Simulation summary

| Compound | Symmetry | System | Functional | Remark | Result | measured |
|---|---|---|---|---|---|---|
| calcium carbonate (CaCO3) | #62 | - | GGA-PBE | - | formation enthalpy -2.3 eV/atom | formation enthalpy -1207.4 kJ/mol (aragonite, 298 K) |
| wurtzite zinc telluride | #186 | ε_biax = -3.6% in the (0001) plane | HSE06@PBE | - | calculated energy gap 2.2 eV | ZnTe (P63mc): band gap 2.3 eV (nanostructure, micro-photoluminescence of single nanowires at room temperature) |
| ordered GaSn0.5Si0.5S3 | #1 | - | HSE06 hybrid DFT | - | calculated minimum direct energy gap 3.35 eV | - |
| luzonite (Cu3AsS4) | - | using the Cu3SbS4 cell parameters | GGA-PBEsol | - | mean distance to the closest neighbouring atom 2.300 Å; mean As-site bond distance (CN = 4) 2.339 Å | - |
| sodium tantalate (NaTaO3) | #148 | - | r2SCAN meta-GGA | - | magnetic moment per atom 0.0 Bohr magnetons per atom | - |
| Mn2IrGe | #216 | - | r2SCAN meta-GGA | - | calculated energy gap 0.0 eV | - |
| SbInSe2Te | #160 | - | HSE03 | doubtful: the step to a band edge, which was taken from another method's bands, may not hold here | calculated energy gap 0.3 eV | - |
| SrMoF6 | #225 | - | r²SCAN+U | - | formation enthalpy -3.3 eV/atom | - |
| Ni3Al2 | #166 | - | r2SCAN meta-GGA | - | G 62 GPa; E-modulus 168 GPa | - |
| CuAu7 | #139 | - | r2SCAN meta-GGA | - | volumetric mass density 17.51 g/cc; formation energy ΔE_cp relative to the most competing phases 51 meV/atom; D(E_F) 0.26 per eV per atom | - |
| ThPt2 | #139 | - | r²SCAN+D4 | - | magnetic moment per atom 0.0 Bohr magnetons per atom | - |
| Y2GaSn3 | #38 | - | phonons alone in r²SCAN, at 300 K | - | r2SCAN electron mean free path at 300 K 5.3 nm | - |
| Ba2HfSe4 | #139 | - | r2SCAN meta-GGA | - | volumetric mass density 5.84 g/cc; cohesion energy 4.97 eV/atom | - |
| Cs2LaBr5 | #62 | - | HSEsol | - | calculated energy gap 5.4 eV | - |
| ordered Mg0.5Zn0.5Al2O4 | #216 | - | GGA-PBE | doubtful: it includes the strain energy of another functional's geometry | ΔH_mix relative to MgAl2O4 (Fd-3m) and ZnAl2O4 (Fd-3m) -1.662 meV/atom | - |
| MgCuO2 | #156 | P3m1 configuration, 38% heteroatomic pairs | PBE+U | doubtful: it includes the strain energy of another functional's geometry | relative energy vs. the P3m1 ordering with 25% heteroatomic pairs -156.5 meV/atom | - |
| MnNiP | #189 | - | DFT-LDA | - | atomic volume 11 Å³/atom | - |
| zinc-blende HgSe | F-43m | - | GGA-PBEsol | - | B_0 51 GPa | bulk modulus 51.66 GPa (ultrasonic elastic constants) |
| MoSiAs | #129 | - | PET-MAD-S 1.6 (machine-learned potential) | - | atomic volume 15 Å³/atom | - |
| HfWCN | #156 | - | PET-OMAD-S (machine-learned potential) | without LO-TO splitting | highest Γ-point phonon frequency 724 1/cm | - |
| Li2CuSn | #216 | - | PET-OMat-S (machine-learned potential) | - | B_0 54 GPa | - |
| MnIrSi | #62 | - | r2SCAN meta-GGA | - | volumetric mass density 10.72 g/cc; formation energy ΔE_cp relative to the most competing phases -122 meV/atom; cohesion energy 5.72 eV/atom; D(E_F) 0.05 per eV per atom | - |
| Cs2MnPdF6 | #225 | - | r2SCAN meta-GGA | - | formation enthalpy -2.5 eV/atom | - |
| RbB2F7 | #1 | - | r2SCAN meta-GGA | - | atomic volume 15 Å³/atom | - |
| AlPO4 | C2 | - | r2SCAN meta-GGA | - | volumetric mass density 1.96 g/cc; formation energy ΔE_cp relative to the most competing phases 21 meV/atom; cohesion energy 5.90 eV/atom | AlPO4 (trigonal, P3121): density 2.556 g/cm³ (single crystal, 298 K) |
| alpha-MoO3·H2O | - | - | r²SCAN+D4 | - | formation enthalpy -1.6 eV/atom | formation enthalpy -256.9 kcal/mol for H2MoO4, or -1.591 eV/atom (298 K, white form) |
| Na6O(SO4)2 | #225 | - | HSE06 hybrid DFT | - | calculated energy gap 4.7 eV | - |
| PtCoO2 delafossite | - | - | GGA-PBEsol | - | atomic volume 10 Å³/atom | - |
| rutile tin dioxide | #136 | (001)-plane biaxial strain: -4.5%, cell clamped out of plane | DFT-LDA | - | E_strained − E_unstrained 69.56 meV/atom; half-trace of the in-plane stress tensor (compression negative) -23.66 GPa | - |
| Na2SrBi2O5 | #1 | - | r²SCAN+rVV10 | - | magnetic moment per atom 0.0 Bohr magnetons per atom | - |
| ordered AlP0.5As0.5 | #122 | - | DFT-LDA | - | minimum optical phonon frequency ω_min at the Γ point (imaginary modes negative) 107.1 1/cm | - |
| ZnSe:Na (44% ZnS, [Na] = 10^17 cm⁻³, growth temperature 1000 °C, anion share 0.95) | - | - | VASP (PBEsol with hybrid band edges) | - | log₁₀ of the solubility C_sol in cm⁻³ 17.95; dopant chemical potential relative to saturation -0.258 eV | - |